With r2SCAN+rVV10, we obtain for a two-dimensional (2D) nanosheet of GeSb2Se4 (two monolayers in the same orientation, selenium above selenium) a unit-cell parameter a of 3.968 Å, an average nearest-neighbor distance of 2.763 Å, a separation of the outermost nuclei along the surface normal of 24.64 Å and a distance between the centres of the two layers of 14.17 Å.
Calculations on a Sb atom occupying a Sn lattice site in stannite-type silver zinc tin sulfide (in the growth environment that most promotes this defect) with r2SCAN with HSE06 band edges yield a formation energy ΔEf with the Fermi level at the center of the bandgap of 0.77 eV.
With PET-OMAD-S (machine-learned potential), we obtain for ZnV4GaC2 [P-6m2] a C44 of 114.4 GPa, a Hill-averaged Poisson ratio of 0.242, a longitudinal sound velocity vl (polycrystalline) of 6.761 km s⁻¹, an aggregate shear-wave velocity VS of 3.942 km s⁻¹ and an elastic-constant Debye temperature TD of 576.1 K.
With r2SCAN+D3(BJ), we obtain for C3ClN [P21/m] (remark: doubtful) a reciprocal of the direction-averaged inverse hole effective mass of 1.518 mₑ.
With HSE06, we obtain for the (0001) surface of Y2AgAuS4 [P-6m2] (ending in half a plane of Ag over S, from the bulk band edges) a surface ionization potential of 5.6 eV.
With MS-B86bl, we obtain for InAl2N2Sb [P3m1] a density of states within about 0.2 eV of the Fermi energy of 0.212 states/eV per atom.
Calculations on amorphous 47.9CaO·19.8Al2O3·32.3SiO2 with r2SCAN+rVV10 (remark: a learned potential made the glass; this method failed its lab check; its conductivities tend to be low) yield an Allen–Feldman thermal conductivity κAF at T = 600 K of 1.12 W/(m K).
With TPSSh, we obtain for MgBi2HfO6 [R3] a mean atomic volume of 13 A^3/atom.
Calculations on C4H18B2P2 [P21/c] with r2SCAN+rVV10 yield a mean atomic volume of 9 A^3/atom. Measurements on C4H18B2P2 (P21/c) find a volume of 9.72 Å³/atom (diffraction).
With HSE06, we obtain for Bi2CdCoO6 [P1] a computed direct gap Eg^dir of 1.92 eV and a computed band gap including spin-orbit coupling of 1.77 eV.
With r2SCAN, we obtain for CaY3S4 [Pmmm] an interband ε2 at 0.5 eV of 2.1, an interband ε2 at 0.75 eV of 23, an interband ε2 at 1 eV of 27, an interband ε2 at 1.25 eV of 9.1, an interband ε2 at 1.5 eV of 4.8 and an interband ε2 at 2 eV of 1.9.
Calculations on Ni2Pd3Au [P4/mmm] with r2SCAN yield a reflectivity at 450 nm of 60 %, a reflectivity at 550 nm of 65 %, a reflectivity at 633 nm of 67 % and a reflectivity at 650 nm of 68 %.
Calculations on Ca2ScAu2 [P4/mbm] with r2SCAN yield a computed bandgap energy of 0.0 eV.
With HSE06, we obtain for PbAl2ZrO6 [R3] a computed largest spacing between adjacent energy levels near the Fermi level of 4.326 eV and a computed HOMO-LUMO energy gap ΔEHL of 4.326 eV.
Calculations on Tl5Br2Cl3 [C2/m] with r2SCAN+rVV10 shifted to the HSE06 gap yield a static refractive index n(0) of 2.16, an ε∞ of 4.65, an index of refraction n for 589 nm light of 2.27, a static electronic birefringence of 0.032, a double refraction for 589 nm light of 0.042 and a V-number of 13.
With r2SCAN+rVV10 and r2SCAN, we obtain for KAsSe2 [Cc] an electron polaron coupling constant α of 1.63, a polaron binding energy E_pol (electron) of 31 meV, an electron-polaron mass m_pol of 0.96 mₑ, a hole Fröhlich parameter αh of 2.84 and a h⁺ polaron binding energy of 54 meV.
With r2SCAN+rVV10, we obtain for CuInUSe3 [Cmcm] a copper electric field gradient (Vzz) of -0.43 ×10²¹ V/m², a copper electric field gradient (EFG) asymmetry parameter of 0.50, a modulus of the copper nuclear quadrupole coupling e²Qq/h of 2.28 MHz, a position of the highest-frequency peak in the copper NQR spectrum of 1.19 MHz, an indium electric field gradient (Vzz) of 1.37 ×10²¹ V/m² and an indium electric field gradient (EFG) asymmetry parameter of 0.48.
With HSE06, we obtain for Tl5AsBr8 [F-43m] a computed bandgap energy of 2.6 eV.
With r2SCAN+rVV10 shifted to the HSE06 gap, we obtain for NaLi2AsSe4 [I-42m] a RI at 589 nm (polarization ⊥ c) of 2.61 and an index of refraction along c at a wavelength of 589 nm of 2.48.
With r2SCAN+rVV10, we obtain for La2MgN2I2 [I4/mmm] a modulus of the magnesium nuclear quadrupole coupling e²Qq/h of 28.2 MHz, a position of the highest-frequency peak in the magnesium NQR spectrum of 8.45 MHz, a nitrogen electric field gradient (Vzz) of -2.35 ×10²¹ V/m², a nitrogen electric field gradient (EFG) asymmetry parameter of 0.29, a modulus of the nitrogen nuclear quadrupole coupling e²Qq/h of 1.16 MHz and a position of the highest-frequency peak in the nitrogen NQR spectrum of 0.956 MHz.
With r2SCAN, we obtain for HfCoIn [Cmcm] a mean-field ordering temperature of 451 K, a Weiss constant θ of 178 K and a magnon bandwidth W of 361 meV.
Calculations on La3Ir7Pd2 [R-3m] with PBEsol yield a C33 of 327.4 GPa, a C44 of 61.85 GPa, a Hill-averaged Poisson ratio of 0.360, a longitudinal sound velocity vl (polycrystalline) of 4.343 km s⁻¹, an aggregate shear-wave velocity VS of 2.034 km s⁻¹ and an elastic-constant Debye temperature TD of 259.7 K.
Calculations on BaMgRu2Ge2 [P4mm] with r2SCAN yield a computed bandgap energy of 0.0 eV.
With r2SCAN+U, we obtain for Ba2La2Co4O11 [P2/m] a formation energy of -2.3 eV/atom.